First-principles data

| crystal | space group | case | experimental value | functional | remark | result |
|---|---|---|---|---|---|---|
| ceria (CeO2) | Fm-3m | interstitial Al, in the growth that favours it most | - | r2SCAN with HSE06 band edges | further charges may be stable | defect formation energy E^f for a mid-gap Fermi level 0.75 eV |
| monoclinic CuHgPuO5 | C2/c | - | - | DFT (r2SCAN) | - | effective mass mn* for electrons 2° away from the a axis 2.1 m0; me* along b 3.7 m0; effective electron mass at 2° to the ab-plane normal 5.0 m0 |
| ScTlGeCl6 | - | slab cut parallel to the (11-20) plane, film thickness ~10 Å, plane indexed on the ordered lattice, F replacing the outermost Cl atoms | - | N12-SX | - | computed energy gap 4.23 eV |
| orthorhombic Ni2Mn3O8 | Pmn21 | - | - | r2SCAN+U, with HSE06's ε∞ | - | highest zone-centre phonon wavenumber with the longitudinal-optical (LO) correction 745 cm-1; birefringence in the static limit 0.61 |
| orthorhombic Cu2CdSiS2Se2 | Fmm2 | at 0.5 GPa | - | hybrid DFT (HSE06) | - | volume 20.9 Å3/atom |
| a-Hf0.92Nb0.08O2.04 | - | - | - | r2SCAN+rVV10 | a learned potential made the glass; this method failed its lab check; its conductivities tend to be low | κAF(100 K) 0.419 W/(m·K); κAF(150 K) 0.584 W/(m·K); κAF(200 K) 0.711 W/(m·K); κAF(250 K) 0.805 W/(m·K); κAF(400 K) 0.959 W/(m·K); κAF(500 K) 1.01 W/(m·K) |
| monoclinic SrSnS3 | C2/m | - | - | SevenNet-l3i5 (machine-learned potential) | - | volume 25.2 Å3/atom |
| trigonal GeBi2Sb2Te7 | P-3m1 | - | - | rVV10 | doubtful: the gap is so narrow that the bands may be inverted | effective mass of electrons 0.10 m0 |
| monoclinic Ba2LaSbO6 | C2/m | - | - | DFT (r2SCAN) | without LO-TO splitting | highest-frequency Γ mode without LO–TO splitting 721 cm-1 |
| triclinic rhenium sulfide selenide | P-1 | - | ReSeS (alloy, P-1): optical gap 1.39 eV (exciton peak in optical absorption) | hybrid DFT (HSE06) | - | computed minimum direct energy gap 1.64 eV; computed band-gap energy (incl. SOC) 1.47 eV; computed minimum direct band gap with spin-orbit coupling 1.48 eV |
| trigonal KCaMoCl6 | P-31c | - | - | r2SCAN+U+rVV10 | - | formation energy relative to the convex hull 14 meV per atom; calculated density 2.48 g/cm^3 |
| orthorhombic Cs4I3Br | Cmmm | - | - | r2SCAN with spin–orbit coupling | - | valence-band spin splitting 0.00 meV; valence-band spin-splitting coefficient α 0.00 eV Å; spin splitting of the conduction band 0.00 meV; CB spin-splitting coefficient α 0.00 eV Å |
| FeF2 (110)/Cu2HgSiS4 (110) heterointerface | - | - | - | r2SCAN+rVV10 with HSE06 band edges | - | band offset VBM(FeF2) − VBM(Cu2HgSiS4) -0.336 eV; band offset CBM(FeF2) − CBM(Cu2HgSiS4) 1.73 eV |
| Zr3Al3C5 (0001)/CrCl3 (0001) interface | - | - | - | r2SCAN+rVV10 | this method failed a lab check: work of separation | interfacial work of separation 1.53 J m⁻² |
| orthorhombic silver thioarsenate | Pmn21 | - | - | DFT (r2SCAN) | - | mh* (∥ a) 0.52 m0; b-axis hole effective mass 1.7 m0; hole effective mass along c 3.0 m0 |
| tetragonal Rb2In7Bi | P-4m2 | - | - | DFT (r2SCAN) | - | orbital-resolved DOS at EF for In 5s (eV⁻¹ per In atom) 0.062; orbital-resolved DOS at EF for In 5p (eV⁻¹ per In atom) 0.42; orbital-resolved DOS at EF for Bi 6s (eV⁻¹ per Bi atom) 0.094; orbital-resolved DOS at EF for Bi 6p (eV⁻¹ per Bi atom) 0.44 |